We ran r2SCAN on Lu4NiGa12 (Im-3m) and found that its density of states at the Fermi energy is 0.16 per eV per atom.

When Ca2Fe2As3P (Pm) (double counting: fixed, bands: pbesol, kelvin: 600) is calculated with PBEsol+DMFT at 600 K with a fixed double counting, the DMFT magnetic-ion character of the band-edge states (lesser of the two edge values, 0 if there is no gap or a broad band defines it) is 0.00 %.

We ran HSE06 + SOC on n-type carriers in beta-Na2ThF6 and found that its maximum power factor divided by relaxation time at 300 K is 3.2 ×10¹⁰ W/(m K² s), its maximum power factor divided by relaxation time at 600 K is 4.5 ×10¹⁰ W/(m K² s) and its maximum power factor divided by relaxation time at 900 K is 4.6 ×10¹⁰ W/(m K² s).

We ran PBEsol on BiPO4 (Cmcm) and found that its average volume per atom is 13.3 Å³/atom. Measurements on BiPO4 (P21/m) find a volume of 13.44 Å³/atom (diffraction).

When a P_{Hf} center in a-Hf16.67Si16.67O66.67 (at.%) is calculated with HSE06 (remark: this method missed its lab check; a learned potential made the glass; often inside a band), the standard deviation of the site distribution of vertical levels for the 0 to +1 transition, referenced to the valence band top is 0.85 eV.

When CuCoF5 (C2/c) is calculated with HSE06, the largest unsigned sphere-projected magnetic moment among cobalt sites is 3.18 μB and the largest unsigned sphere-projected magnetic moment among copper sites is 0.80 μB.

When Sc3Se3S(001) (Cm) is calculated with r2SCAN, the γ_surf is 0.48 J/m^2.

When Au substituting for Cu in Nb3Mo3CuAl (R3) (1 in 4) is calculated with PBEsol, the substitution energy E_sub is -0.70 eV.

We ran r2SCAN+rVV10 on BaO(100) covered by Mo(110) (remark: this method failed a lab check: work of separation) and found that its work of separation per unit area is 1.17 J/m^2.

We ran r2SCAN on half-Heusler YPdBi (F-43m) and found that its magnetic moment is 0.00 μB per atom.

We ran HSE06 on Na2NiV2O4F6·2H2O (P21/c) and found that its largest unsigned sphere-projected magnetic moment among nickel sites is 1.72 μB.

When Nb2B (Cmcm) (spin-orbit: if heavy) is calculated with r2SCAN with the coupling to phonons, the Sommerfeld coefficient γ (r2SCAN, SOC-corrected where applicable) is 6.04 mJ/(mol K²).

We ran MACE-MPA-0 (machine-learned potential) on a V_{O}^× center (site 2 of 4) in Mg5Zn3O8 (P2/m) (32-atom cell, from the pure elements) and found that its formation energy is 5.68 eV.

When Hg5SSeTe3 (R3m) (-1% uniaxial strain along [0001]) is calculated with SOGGA, the energy difference ΔE with respect to the unstrained lattice is 0.562 meV/atom and the uniaxial tensile stress (negative in compression) is -0.562 GPa.

When I4/mmm Ca4P2O(001) on Fm-3m SrF2(110), fit 2 is calculated with r2SCAN+rVV10, the work of separation per unit area is 0.710 J/m^2, the shortest film–substrate distance is 2.30 angstrom and the interface dipole is 1.65 eV.

When Ca2NiZn3Ge4 (P-4m2) is calculated with r2SCAN, the average Bader charge of Ca is 1.41 e, the average Bader charge of Ni is -0.29 e, the average Bader charge of Zn is -0.01 e and the average Bader charge of Ge is -0.62 e.

When Ge2S3Se (Pm) is calculated with r2SCAN+rVV10, the lowest optical phonon frequency at Γ (imaginary shown as negative) is 101.5 cm-1.

When Cd2SnGe2Te3Se2 (P3m1) is calculated with r2SCAN, the calculated bandgap energy is 0.99 eV.

We ran r2SCAN+U+rVV10 shifted to the HSE06 gap on RbMnRuCl6 (P312) and found that its ordinary refractive index at 589 nm is 1.98 and its refractive index along the c axis at 589 nm is 1.82.

We ran r2SCAN+rVV10 with HSE06 band edges on the monoclinic Al2O3(100)/WSe2(0001) heterointerface and found that its valence band lineup (Al2O3 measured from WSe2) is -2.72 eV and its conduction band lineup (Al2O3 measured from WSe2) is 2.51 eV.

We ran r2SCAN on SrCdGe (Pnma) and found that its bulk modulus K is 49 GPa.

We ran HSE06 + SOC on the In0.25Al0.25Ga0.5As0.3125P0.6875/Al0.6875Ga0.3125As0.4375P0.5625 heterojunction on a (001) GaAs0.5P0.5 substrate and found that its conduction band lineup (Al0.6875Ga0.3125As0.4375P0.5625 measured from In0.25Al0.25Ga0.5As0.3125P0.6875) is -0.191 eV, its valence band lineup (In0.25Al0.25Ga0.5As0.3125P0.6875 measured from Al0.6875Ga0.3125As0.4375P0.5625) is 0.280 eV, its calculated bandgap of In0.25Al0.25Ga0.5As0.3125P0.6875 is 1.96 eV and its calculated bandgap of Al0.6875Ga0.3125As0.4375P0.5625 is 2.05 eV.

When hexagonal ZrO (P-62m) is calculated with PBEsol, the average volume per atom is 12.6 Å³/atom. Experiment gives ZrO (Fm-3m) a volume of 12.33 Å³/atom (diffraction).

When LaSc4Cu5 (P4/mmm) is calculated with r2SCAN, the real part of the dielectric function at 633 nm is -4.0 and the ε2 at 633 nm is 8.8.

When K2AuBi (Cmcm) is calculated with r2SCAN + SOC (remark: The undoped crystal's own electrons and holes change the coefficient by 10 μV/K or more up to 10¹⁸ per cm³ at 900 K, and the second set's often at heavier doping and lower temperature too. Those values hang on the gap, and on giving electrons and holes the same relaxation time. r2SCAN usually makes a gap too narrow. HSE06 gives these bands a gap of 1.28 eV), the intrinsic Seebeck coefficient at 600 K is -418 μV/K and the intrinsic Seebeck coefficient at 900 K is -330 μV/K.

When FeSb4 (C2221) is calculated with r2SCAN, the Vzz(Fe) is -3.05 ×10²¹ V/m² and the iron electric field gradient (EFG) asymmetry parameter is 0.28.

We ran HSE06 on CuScSe2 (Pnma) and found that its calculated bandgap energy is 1.77 eV.

When C24H30N4NiO2 (P-1) is calculated with r2SCAN+rVV10 shifted to the HSE06 gap, the direct absorption onset at α = 1 μm⁻¹ is 3.46 eV, the calculated offset of the absorption onset above the band gap is 0.01 eV, the direct absorption onset at α = 10 μm⁻¹ is 3.69 eV, the direct absorption coefficient at 589 nm is 0.00 per μm and the theoretical maximum power conversion efficiency of a 0.5 μm thick solar cell from direct absorption is 1.0 %.

We ran r2SCAN on SrMg3SnN4 (Cm) and found that its electron density-of-states effective mass is 0.22 mₑ, its effective density of states in the conduction band at 300 K is 2.6e+18 cm⁻³, its E_CB2 − E_CB1 is 2.50 eV, its effective mass of a hole (m*h) is 1.6 mₑ, its density-of-states mass md* for holes is 3.9 mₑ and its valence-band effective DOS at 300 K is 2e+20 cm⁻³.

When a Sb_{i} center in Na3SbO3 (I-43m) is calculated with r2SCAN with HSE06 band edges (remark: further charges may be stable), the (+/0) donor level above the valence band is 2.03 eV, the (+/0) donor level below the conduction band is 2.06 eV, the (0/-) acceptor level above the valence band is 2.46 eV and the (0/-) acceptor level below the conduction band is 1.63 eV.

We ran r2SCAN+U on MnHfN2 (P3m1) and found that its calculated min. direct gap is 1.95 eV.

We ran r2SCAN on YNiGa3Al (Cmcm) and found that its Vzz(Al) is -3.57 ×10²¹ V/m², its aluminum electric field gradient (EFG) asymmetry parameter is 0.17, its magnitude of CQ(Al) is 12.7 MHz and its highest NQR transition frequency for Al is 3.78 MHz.